Simulation summary

Measurements on Cu3Sn (Cmcm) find a volume of 14.28 Å³/atom (293 K, diffraction). At the DFT (PBEsol) level, the Cu-Sn compound Cu3Sn in #221 shows a mean atomic volume of 14 Å^3/atom.
According to DFT (r2SCAN), the vanadium silicide VSi in #198 has a mean atomic volume of 13 Å^3/atom.
According to r2SCAN+rVV10, Sc2PC2 in #139 has a mean atomic volume of 13 Å^3/atom.
According to DFT (PBE), the zirconium tantalum silicide ZrTaSi2 in #123 has a mean atomic volume of 18 Å^3/atom.
Experiment gives unstrained Li3Sb (Fm-3m) a volume of 17.64 Å³/atom (diffraction). According to DFT (PBEsol), β-Li3Sb (-1.6% [110] uniaxial strain) has a mean atomic volume of 17 Å^3/atom.
According to PBE+D3, P2O2F4 in P-1 has a mean atomic volume of 16 Å^3/atom.
At the DFT (r2SCAN) level, the cesium lead hydride CsPbH in #129 shows a mean atomic volume of 42 Å^3/atom.
At the SevenNet-l3i5 (machine-learned potential) level, InGa2AlO6 in R3 shows a mean atomic volume of 10 Å^3/atom.
According to DFT (r2SCAN), the Ag-Cd-Al compound AgCdAl8 in #160 has a mean atomic volume of 17 Å^3/atom.
In experiments on NiTi2 (Fd-3m), the volume is 14.94 Å³/atom (diffraction). According to DFT (r2SCAN), NiTi2 in P-3m1 has a mean atomic volume of 15 Å^3/atom.
At the DFT (PBE) level, zinc-blende BeS shows a mean atomic volume of 14 Å^3/atom.
Experiment gives InCl (P213) a volume of 29.56 Å³/atom (diffraction). At the PET-OMat-S (machine-learned potential) level, the indium chloride InCl in #225 shows a mean atomic volume of 34 Å^3/atom.
In experiments on Cu5Y (P6/mmm), the volume is 14.81 Å³/atom (diffraction). According to PET-OMAD-S (machine-learned potential), CaCu5-type Cu5Y has a mean atomic volume of 14 Å^3/atom.
According to PET-OMAD-S (machine-learned potential), the yttrium magnesium boride Y2MgB6 in #166 has a mean atomic volume of 11 Å^3/atom.
As measured, SrPb (Cmcm) has a volume of 35.66 Å³/atom (diffraction). According to PET-OMAD-S (machine-learned potential), the Sr-Pb compound SrPb in #63 has a mean atomic volume of 35 Å^3/atom.
According to PET-MAD-S 1.6 (machine-learned potential), the Ru-Cu compound RuCu in #187 has a mean atomic volume of 13 Å^3/atom.
At the DFT (r2SCAN) level, LaCd3 in Fm-3m shows a mean atomic volume of 25 Å^3/atom.
According to DFT (PBE), NiAs-type ScTe in #194 has a mean atomic volume of 26 Å^3/atom.
According to DFT (r2SCAN), the zirconium tantalum carbide ZrTa2C3 in #164 has a mean atomic volume of 12 Å^3/atom.
At the DFT (r2SCAN) level, the Hf-Zr compound HfZr3 in #187 (spin-unpolarized) shows a mean atomic volume of 23 Å^3/atom.
According to r2SCAN+rVV10, Li2SiN2 in I-42d has a mean atomic volume of 9 Å^3/atom.
In the lab, ZrH2 (I4/mmm) shows a volume of 9.13 Å³/atom (diffraction). At the DFT (LDA) level, ε-ZrH2 shows a mean atomic volume of 9 Å^3/atom.
According to DFT (r2SCAN), Ti2RuCu in P4mm has a mean atomic volume of 14 Å^3/atom.
Measurements on unstrained In2Au (Fm-3m) find a volume of 22.91 Å³/atom (diffraction). According to PET-OMat-S (machine-learned potential), blue gold (In2Au) (ε_biax = +0.8% in the (001) plane) has a mean atomic volume of 25 Å^3/atom.